First-principles data

Calculations on Ba$_{2}$Zn (C2/m, no. 12) with DFT-HSE06 yield a DOS near E$_{F}$ (about ±0.4 eV) of 0.858 states/eV per atom.
Calculations on BaAu$_{2}$O$_{4}$ (I4$_{1}$/a, no. 88) with DFT-r2SCAN yield a peak center of the strongest Raman line of 482 cm⁻¹, a percentage contribution of the strongest mode to the total integrated Raman intensity of 57, a scattering efficiency of the strongest Raman line of 740 ×10⁻⁹ per cm per sr, a Raman scattering efficiency integrated over the whole spectrum of 1300 ×10⁻⁹ per cm per sr and an isotropic average of the electronic dielectric tensor of 5.84.
With r2SCAN+U, we obtain for K$_{3}$LiNiO$_{4}$ (C2/c, no. 15) an average spin moment m$_{s}$ per Ni site including the moments it induces of 2 μ_B.
Calculations on 3R-Lu$_{2}$CCl$_{2}$ with LDA (VWN) yield a computed minimum direct energy gap of 0.919 eV.
Calculations on HgAu$_{2}$F$_{8}$ (P4/mcc, no. 124) with DFT-r2SCAN yield a dE_g/dP of 36.1 meV/GPa, a computed dE_g/d ln V of -0.82 eV, a computed volume deformation potential of the minimum direct band gap of -0.82 eV and an inverse volume compressibility of 22.7 GPa.
Calculations on BaPd2Ga3 (Cmcm) with DFT-r2SCAN yield a 5p-projected electron count per Ba site in the occupied bands of 5.9, a mean energy of the filled barium 5p states measured from the Fermi level of -13.76 eV, a 4d-projected electron count per Pd site in the occupied bands of 9.3, a mean energy of the filled palladium 4d states measured from the Fermi level of -3.51 eV, a 4s-projected electron count per Ga site in the occupied bands of 1.2 and a mean energy of the filled gallium 4s states measured from the Fermi level of -6.59 eV.
With r2SCAN+rVV10, we obtain for Y$_{8}$SnAs$_{3}$Te$_{4}$ (R$\bar{3}$m, no. 166) an unscreened Drude plasma energy of 3.71 eV, a lowest bare plasma energy over all polarisations of 3.18 eV, a lowest plasmon energy of 1.17 eV, an above-plasmon transparency window width of 0.00 eV, a solar absorptivity of the opaque material of 63 % and a T$_{lum}$ (film thickness 10 nm) of 53 %.
With DFT-r2SCAN, we obtain for RhTaO4 (I41md) an rms vibrational amplitude of rhodium in the c direction at 298 K of 0.050 Å, a u$_{rms}$,⊥c(Rh, 298 K) of 0.050 Å, an rms vibrational amplitude of tantalum in the c direction at 298 K of 0.059 Å, a u$_{rms}$,⊥c(Ta, 298 K) of 0.059 Å, an rms vibrational amplitude of oxygen in the c direction at 298 K of 0.064 Å and a u$_{rms}$,⊥c(O, 298 K) of 0.075 Å.
With r2SCAN+rVV10, we obtain for MgInAlTe$_{4}$ (I$\bar{4}$, no. 82) (T/K = 300) an a-axis lattice thermal conductivity of a single 100 nm grain of 2.0 W m-1 K-1, a b-axis lattice thermal conductivity of a single 100 nm grain of 2.0 W m-1 K-1 and a lattice thermal conductivity along the c axis within a single 100 nm grain of 2.1 W m-1 K-1.
Calculations on RbBiCuCl$_{6}$ (C2, no. 5) with r2SCAN+SOC yield an orbital moment μ$_{L}$ of Cu for b-axis magnetisation of 0.026 μ_B and a Cu orbital moment for magnetization along [304] of 0.027 μ_B.
Calculations on Ni$_{2}$CuSn$_{4}$ (R$\bar{3}$m, no. 166) with MACE-MPA-0 (machine-learned potential) yield an E$_{f}$ of -0.15 eV atom⁻¹.
Calculations on MgTe (F$\bar{4}$3m, no. 216) (+1.6% equibiaxial strain in (001)) with DFT-r2SCAN yield a computed VBM–CBM gap of 2.98 eV. When unstrained MgTe (F-43m) is measured, the band gap is 3.5 eV (quoted in the Experimental column of Table 1).